Simulation summary

## Re2Al3 (space group P-3m1), no spin
DFT (r2SCAN) results
volume: 16.7 Å3/atom

## RuAgCu2 (space group P4/mmm)
DFT (r2SCAN) results
wavenumber of the lowest-lying optical phonon at the Brillouin zone centre (negative if imaginary): -40.30 cm-1

## MnTiBr5 (space group C2/m), u: 5.8, double counting: following, kelvin: 600
PBEsol+DMFT at 600 K with U = 5.8 eV results
share of the density of states projected onto magnetic ions at the poorer gap edge in dynamical mean-field theory (0 if there is no gap or a wide band sets it): 86 %

## ZrTaAl2 (space group P4/mmm)
DFT (PBE) results
wavenumber of the lowest-lying optical phonon at the Brillouin zone centre (negative if imaginary): 98.34 cm-1

## 4H hexagonal metallic silver, Pt substitutional (Pt_Ag) (site 2 of 2), 6.25% Pt doping
DFT (r2SCAN) results
unit-cell parameter a: 2.900 Å
c-axis lattice parameter: 9.435 Å
average distance from the dopant site to its 12 nearest neighbors: 2.887 Å
change in cell volume per atom: -0.972 %

## NaC4N3 (space group P-1)
DD-r²SCANH results
offset of the lowest direct gap above the band gap computed with DD-r²SCANH: 0.03 eV

## Li3CuZn5 (space group P-3m1)
r²SCAN, from the optical spectrum results
plasma frequency ωp of the free electrons: 6.11 eV

## Li2Si3B2O10 (space group C2, #5)
PBE0 results
computed band gap Eg: 8.87 eV

## 10H-PbI2 (space group P3m1), sheet, 3 layers
r²SCAN+D3(BJ) results
energy of cleavage: 0.17 J/m²

## LaIr3B2 (space group P6/mmm, #191)
DFT (PBEsol) results
volume: 13.7 Å3/atom
experiment: volume = 13.82 Å³/atom (diffraction)

## Be3P2 (space group Ia-3)
r²SCAN+rVV10 results
density: 2.24 g/cm³
decomposition energy ΔEd (compound minus competing phases): 28 meV/atom
cohesive energy of the solid: 4.05 eV per atom
experiment: density = 2.24 g/cm³ (cubic, 298 K)

## Hf3MoN4 (space group P-6m2, #187)
DFT (PBEsol) results
wavenumber of the lowest-lying optical phonon at the Brillouin zone centre (negative if imaginary): -81.72 cm-1